r2SCAN run on ScZr3Al8 [R3m] finished: energy above the ground-state hull = 4 meV atom⁻¹, cohesive energy = 4.74 eV atom⁻¹, density of states at the Fermi level = 0.42 per eV per atom, bare Sommerfeld coefficient = 12.0 mJ/(mol K²), ρ_calc = 4.19 g/cc
r2SCAN run on TaCo2Ir [I-4m2] finished: energy above the ground-state hull = 53 meV atom⁻¹, cohesive energy = 6.41 eV atom⁻¹, density of states at the Fermi level = 0.77 per eV per atom, bare Sommerfeld coefficient = 7.28 mJ/(mol K²), ρ_calc = 15.32 g/cc, formation energy E_f calculated with spin–orbit coupling (SOC) = -0.281 eV atom⁻¹
r2SCAN run on Sr3Cu9Ga2 [Immm] finished: energy above the ground-state hull = 67 meV atom⁻¹, cohesive energy = 3.41 eV atom⁻¹, density of states at the Fermi level = 0.39 per eV per atom, bare Sommerfeld coefficient = 13.0 mJ/(mol K²), ρ_calc = 6.20 g/cc
r2SCAN run on Sr3ZnGe2 [Pnma] finished: energy above the ground-state hull = 47 meV atom⁻¹, cohesive energy = 3.03 eV atom⁻¹, density of states at the Fermi level = 0.32 per eV per atom, bare Sommerfeld coefficient = 4.50 mJ/(mol K²), ρ_calc = 4.39 g/cc
r2SCAN run on Hf2Sn [I4/mmm] finished: entropy S at T = 298.15 K = 120.51 J/(mol K)
PET-OMAD-S (machine-learned potential) run on Ga2S2Te [I41md] finished: lowest q = 0 optical phonon frequency ν_opt (minus sign if imaginary) = 48.99 cm^-1, average linear CTE at 300 K = 15.98 ×10⁻⁶ K⁻¹, heat-capacity-weighted average of the mode Grüneisen parameters at 300 K = 0.894, heat capacity at constant pressure (300 K) = 115.70 J/(mol K), entropy S at T = 298.15 K = 169.70 J/(mol K)
r2SCAN run on YIr2B2 [Fddd] finished: energy above the ground-state hull = 0.0 meV atom⁻¹, cohesive energy = 6.99 eV atom⁻¹, density of states at the Fermi level = 0.42 per eV per atom, bare Sommerfeld coefficient = 5.00 mJ/(mol K²), ρ_calc = 11.29 g/cc, formation energy E_f calculated with spin–orbit coupling (SOC) = -0.830 eV atom⁻¹
r2SCAN+rVV10 run on amorphous Se50Te26Si24 (remark: a learned potential made the glass) finished: phonon entropy S_ph (T = 300 K) = 4.75 k_B per atom, zero-point energy = 33.2 meV atom⁻¹
PET-MAD, by thermodynamic integration run on Ca2Au3Ga6 [P-62m] finished: uMLIP-predicted melting point = 783 K, latent heat of fusion (universal MLIP) = 123 kJ/mol, volume change on fusion calculated with a universal interatomic potential = 1.4 %
r2SCAN+rVV10 run on Hg3AsSe4Br [P63mc] finished: heat capacity at constant volume (50 K) = 117.0 J/(mol K), heat capacity at constant volume (100 K) = 174.6 J/(mol K), heat capacity at constant volume (200 K) = 208.8 J/(mol K), heat capacity at constant volume (298 K) = 216.9 J/(mol K), heat capacity at constant volume (600 K) = 222.3 J/(mol K), heat capacity at constant volume (1000 K) = 224.1 J/(mol K)
r2SCAN run on TiNb2Sb [Ama2] finished: energy above the ground-state hull = 14 meV atom⁻¹, cohesive energy = 5.40 eV atom⁻¹, density of states at the Fermi level = 1.17 per eV per atom, bare Sommerfeld coefficient = 11.00 mJ/(mol K²), ρ_calc = 8.13 g/cc, formation energy E_f calculated with spin–orbit coupling (SOC) = -0.375 eV atom⁻¹
r2SCAN run on alpha-Y2TiO5 finished: lattice vibrational entropy at 50 K = 6.4 J/(mol K), lattice vibrational entropy at 100 K = 30.4 J/(mol K), lattice vibrational entropy at 200 K = 92.8 J/(mol K), lattice vibrational entropy at 298 K = 148.0 J/(mol K), lattice vibrational entropy at 600 K = 268.0 J/(mol K), lattice vibrational entropy at 1000 K = 364.8 J/(mol K)
r2SCAN run on LaPt2B [P6222] finished: energy above the ground-state hull = 0.0 meV atom⁻¹, cohesive energy = 6.38 eV atom⁻¹, density of states at the Fermi level = 0.26 per eV per atom, bare Sommerfeld coefficient = 2.48 mJ/(mol K²), ρ_calc = 12.62 g/cc, formation energy E_f calculated with spin–orbit coupling (SOC) = -0.978 eV atom⁻¹
r2SCAN run on LaMgGeH [P4/nmm] finished: energy above the ground-state hull = 0.0 meV atom⁻¹, cohesive energy = 3.73 eV atom⁻¹, density of states at the Fermi level = 0.03 per eV per atom, bare Sommerfeld coefficient = 0.28 mJ/(mol K²), ρ_calc = 5.17 g/cc
r2SCAN run on La2IrPdAu [P4/nmm] finished: energy above the ground-state hull = 79 meV atom⁻¹, cohesive energy = 5.30 eV atom⁻¹, density of states at the Fermi level = 0.34 per eV per atom, bare Sommerfeld coefficient = 4.00 mJ/(mol K²), ρ_calc = 10.59 g/cc, formation energy E_f calculated with spin–orbit coupling (SOC) = -0.774 eV atom⁻¹
r2SCAN run on Sc4CoGa [C2/c] finished: energy above the ground-state hull = 84 meV atom⁻¹, cohesive energy = 4.26 eV atom⁻¹, density of states at the Fermi level = 0.68 per eV per atom, bare Sommerfeld coefficient = 9.60 mJ/(mol K²), ρ_calc = 4.15 g/cc
PBEsol+DMFT run on C49 TiSi2 [Cmcm], +1% biaxial strain in the (100) plane finished: electronic specific heat coefficient = 1.848 mJ/(mol K²) [lab value: TiSi2 (Fddd): Sommerfeld coefficient 3.36 mJ/(mol K²) (from 1.6 to 22 K, from the heat capacity, on a single crystal)]
PBEsol+DMFT run on NbN (niobium mononitride) [Cmcm] finished: electronic specific heat coefficient = 1.526 mJ/(mol K²) [lab value: NbN (phase not stated): Sommerfeld coefficient 2.6 mJ/(mol K²) (low-temperature specific heat)]
PET-MAD, harmonic, at constant volume, on a structure that the potential relaxed and DFT didn't run on Mg3Sb2As4 [Cm] finished: harmonic heat capacity at 298 K by a learned potential = 211.5 J/(mol K)
PBEsol+DMFT run on IrCo8 [I4/mmm] finished: electronic specific heat coefficient = 86.850 mJ/(mol K²)
r2SCAN run on amorphous Co71B23Ta6 (remark: a learned potential made the glass) finished: phonon entropy S_ph (T = 300 K) = 2.99 k_B per atom, zero-point energy = 50.2 meV atom⁻¹
PBEsol+DMFT run on V4InC2As [P-6m2], (11-20) surface, 4.5 Å film finished: electronic specific heat coefficient = 15.408 mJ/(mol K²)
r2SCAN+rVV10, harmonic, at constant volume run on Ag4CuI5 [P-1] finished: isochoric heat capacity at 298 K from r2SCAN harmonic lattice dynamics = 246 J/(mol K)
r2SCAN run on Mg2Au3Bi [P4/mmm] finished: energy above the ground-state hull = 81 meV atom⁻¹, cohesive energy = 3.03 eV atom⁻¹, density of states at the Fermi level = 0.35 per eV per atom, bare Sommerfeld coefficient = 4.92 mJ/(mol K²), ρ_calc = 11.89 g/cc, formation energy E_f calculated with spin–orbit coupling (SOC) = -0.343 eV atom⁻¹
r2SCAN run on ScO (scandium monoxide) [P63/mmc] finished: energy above the ground-state hull = 83 meV atom⁻¹, cohesive energy = 6.57 eV atom⁻¹, density of states at the Fermi level = 0.30 per eV per atom, bare Sommerfeld coefficient = 1.40 mJ/(mol K²), ρ_calc = 4.58 g/cc
r2SCAN run on TaFeB [P-62m] finished: gravimetric heat capacity (T = 300 K) = 0.249 J g⁻¹ K⁻¹, electronic specific heat C_el = 0.9 J/(mol K)
PBEsol+DMFT run on NbZn [P21/m] finished: electronic specific heat coefficient = 3.120 mJ/(mol K²)
r2SCAN run on NbNi3P2 [Pm] finished: energy above the ground-state hull = 39 meV atom⁻¹, cohesive energy = 5.21 eV atom⁻¹, density of states at the Fermi level = 0.34 per eV per atom, bare Sommerfeld coefficient = 4.80 mJ/(mol K²), ρ_calc = 7.60 g/cc
r2SCAN run on LaPd3Rh4O12 [Im-3] finished: energy above the ground-state hull = 13 meV atom⁻¹, cohesive energy = 4.79 eV atom⁻¹, density of states at the Fermi level = 0.50 per eV per atom, bare Sommerfeld coefficient = 23.6 mJ/(mol K²), ρ_calc = 8.13 g/cc
r2SCAN run on Mg2Al [Cmcm] finished: energy above the ground-state hull = 47 meV atom⁻¹, cohesive energy = 2.31 eV atom⁻¹, density of states at the Fermi level = 0.41 per eV per atom, bare Sommerfeld coefficient = 2.91 mJ/(mol K²), ρ_calc = 2.09 g/cc
r2SCAN run on La3InAl2 [P-3m1] finished: energy above the ground-state hull = 72 meV atom⁻¹, cohesive energy = 4.02 eV atom⁻¹, density of states at the Fermi level = 0.30 per eV per atom, bare Sommerfeld coefficient = 4.26 mJ/(mol K²), ρ_calc = 5.61 g/cc
r2SCAN run on Sc2Zn16Ga [R3m] finished: energy above the ground-state hull = 7 meV atom⁻¹, cohesive energy = 2.02 eV atom⁻¹, density of states at the Fermi level = 0.19 per eV per atom, bare Sommerfeld coefficient = 8.7 mJ/(mol K²), ρ_calc = 7.03 g/cc